Computed values

With hybrid DFT (HSE06), we obtain for FeNi (Pmmn, #59) a calculated band gap of 0.00 eV.

With PBEsol+DMFT, we obtain for Mn4Pd3Ni (P4/mmm) a calculated band gap of 0.00 eV.

With hybrid DFT (HSE06), we obtain for Y2LiSn (P4/mmm, #123) a calculated band gap of 0.00 eV.

With r²SCANh, we obtain for Mg2W3O8 (P63mc) a calculated band gap of 2.90 eV.

Calculations on Rh2Al3 (P-3m1, #164) with r²SCAN+SOC yield a calculated band gap of 0.00 eV.

Calculations on BaSr2CaSnSeS4 (P1) (start: r²SCAN) with GW (G0W0@r²SCAN) yield a calculated band gap of 2.74 eV.

With HISS+SOC, we obtain for Ca2Mg2PAsI2 (P2/m, #10) a calculated band gap of 1.89 eV.

Calculations on PtSeS (P2/m, #10) (P2/m order with 58% unlike pairs) with HSE06+D3 yield a calculated band gap of 1.02 eV.

With r²SCAN0, we obtain for rutile SnO2 (P42/mnm, #136) a calculated band gap of 4.37 eV. When it is measured, the band gap is 3.6 eV (tetragonal).

With r²SCAN+rVV10, we obtain for Ag2CdGeSe4 (P-42m, #111) a calculated band gap of 0.00 eV.

With DFT (r2SCAN), we obtain for Rb2IF7 (C2/c, #15) a calculated band gap of 4.04 eV.

Calculations on ScInTe3 (Cmc21, #36) with M08-HX yield a calculated band gap of 3.56 eV.

Calculations on post-perovskite MgGeO3 (Cmcm) with hybrid DFT (HSE06) yield a calculated band gap of 4.80 eV. When MgGeO3 (Pbca) is measured, the optical gap is 5.68 eV (polycrystal, 295 K, diffuse reflectance).

Calculations on YBiO4 (P2/c) with G0W0 with spin-orbit coupling yield a calculated band gap of 2.29 eV.

With hybrid DFT (HSE06), we obtain for BaTa2O6 (P-31m, #162) a calculated band gap of 5.96 eV. As measured, BaTa2O6 (orthorhombic) has a band gap of 4.1 eV.

With hybrid DFT (HSE06), we obtain for ErMo(CN)8·4H2O (P4/nmm, #129) (remark: 4f levels left out) a calculated band gap of 2.35 eV.